Crystal; Space group; observed; Functional; Remark; Highest phonon wavenumber at q = 0 (without LO–TO splitting) [cm^-1]
WPd3; Pm-3n; -; PET-OMat-S (machine-learned potential); without LO-TO splitting; 338
ScGeTaO6; P42nm; -; r²SCAN; without LO-TO splitting; 844
Cs2NaYCl6; Fm-3m; highest zone-centre phonon = 285 cm⁻¹ (Raman spectroscopy); r2SCAN+rVV10; without LO-TO splitting; 295
Cu11V6O26; P-1; -; r²SCAN; without LO-TO splitting; 949
InAl₂S₃; C2/m; -; rVV10; without LO-TO splitting; 460
AgGeBi; P3m1; -; HSE03+SOC; without LO-TO splitting; 165
high-pressure clinoenstatite (magnesium metasilicate); -; MgSiO3 (R-3): highest zone-centre phonon = 802 cm⁻¹ (powder, 293 K, Raman spectroscopy); HSE; without LO-TO splitting; 1076
Ca3Ag2In; P4/mmm; -; GGA-PBEsol; without LO-TO splitting; 180
PtSe₂ (platinum diselenide); Pbca; -; r2SCAN+rVV10; "has imaginary modes; without LO-TO splitting"; 267
Ca2Ag2ZrSe4S; Cm; -; SevenNet-0 (machine-learned potential); without LO-TO splitting; 264
Ba₂TiO₄ (barium orthotitanate); I4/mmm; -; r²SCAN; "has imaginary modes; without LO-TO splitting"; 519
MgPt5; Cmmm; -; EAM (force field); without LO-TO splitting; 373